Laboratory data

[experimental] BaZnF4 (Cmc21, 24 atoms per cell, 100 K, diffraction): conventional cell volume = 355 Å³
[experimental] PtSb2 (Pa-3, 12 atoms per cell, 300 K): conventional cell volume = 266 Å³
[experimental] C5H6O3N4 (P21/c, Z = 4, 120 K, diffraction): conventional cell volume = 639 Å³
[experimental] EuB6 (Pm-3m, 7 atoms per cell, diffraction): conventional cell volume = 74 Å³
[experimental] Al5Mo (P321, Z = 10, diffraction): conventional cell volume = 927 Å³
[experimental] K3Ta2S11 (C2/c, Z = 8, diffraction): conventional cell volume = 3330 Å³
[experimental] Sn2S3 (Pnma, 20 atoms per cell, diffraction): conventional cell volume = 467 Å³
[experimental] VBr2 (hexagonal, P-3m1, 3 atoms per cell): conventional cell volume = 76 Å³
[experimental] HoCo2B2 (I4/mmm, 10 atoms per cell, powder): conventional cell volume = 117 Å³
[experimental] MnV2O4 (Fd-3m, Z = 8, diffraction): conventional cell volume = 618 Å³
[experimental] BiH12C3S3N6Cl3 (P3, 84 atoms per cell, 299 K, diffraction): conventional cell volume = 1140 Å³
[experimental] CsPH3O4F (Pbca, Z = 8, diffraction): conventional cell volume = 1100 Å³
[experimental] H8C6NO2F (P41, Z = 4, 150 K, diffraction): conventional cell volume = 608 Å³
[experimental] CeP (B1, Fm-3m, Z = 4): conventional cell volume = 208 Å³
[experimental] CeGe3Rh (I4mm, Z = 2, 300 K, neutron powder diffraction): conventional cell volume = 194 Å³
[experimental] LiCeSn (F-43m, 12 atoms per cell, diffraction): conventional cell volume = 324 Å³